Simulation summary

Calculations on CuCo4S8 (F-43m, #216) with r²SCAN yield a calculated band-gap energy of 0.00 eV.
Calculations on dicalcium plumbide (Pnma, #62) with r2SCAN+rVV10 yield a calculated band-gap energy of 0.22 eV. Experimentally, it has a band gap of 0.46 eV (PbCl2 type).
Calculations on LiBi4Ta3O14 (C2/c) with CAM-B3LYP yield a calculated band-gap energy of 7.33 eV. As measured, it has a band gap of 3.5 eV (UV-visible spectra).
Calculations on BaMoTeO5F2 (P21/c, #14) with HSE yield a calculated band-gap energy of 3.90 eV.